Crystal  Space group  Functional  Birefringence magnitude  Refractive index n  experimental value
monoclinic Zn3TeS2  Cc, #9  r2SCANh, of the electrons alone, at long wavelengths  0.014  2.451  -
cubic ZnO  F-43m, #216  r2SCAN, of the electrons alone, at long wavelengths  0.000  2.119  ZnO (P63mc): refractive index 2 (visible); ZnO (hexagonal, P63mc): size of the birefringence 0.016 (at 589 nm)
SrGa2As2O  Pmn21  r2SCANh, of the electrons alone, at long wavelengths  0.427  2.709  -
tetragonal Zn2SiTe4  I-4, #82  HSEsol, of the electrons alone, at long wavelengths  0.015  2.916  -
monoclinic Li2SnSiS4  Cm, #8  r2SCANh, of the electrons alone, at long wavelengths  0.318  2.414  -
monoclinic Ge4Si5O18  C2/c, #15  r2SCAN, of the electrons alone, at long wavelengths  0.016  1.619  -
orthorhombic Ca3FeGe2O8  Pmc21, #26  HSE06, on the structure from r2SCAN+U, of the electrons alone, at long wavelengths  0.054  1.761  -
tetragonal Zn2GeS4  I-42m, #121  r2SCAN, of the electrons alone, at long wavelengths  0.045  2.334  -
cubic NiO  Fm-3m, #225  HSE06, on the structure from r2SCAN+U, of the electrons alone, at long wavelengths  0.000  2.260  size of the birefringence 0.003 (at 590 nm, thin layer, single antiferromagnetic domain below Néel temperature, optic axis [111], approximate), refractive index 2.37 (at 671 nm)
monoclinic wolframite-type CuWO4  P2/c, #13  HSE06, on the structure from r2SCAN+U, of the electrons alone, at long wavelengths  0.064  2.238  -
monoclinic LaTaO4  C2/c, #15  HSE06, of the electrons alone, at long wavelengths  0.096  2.017  -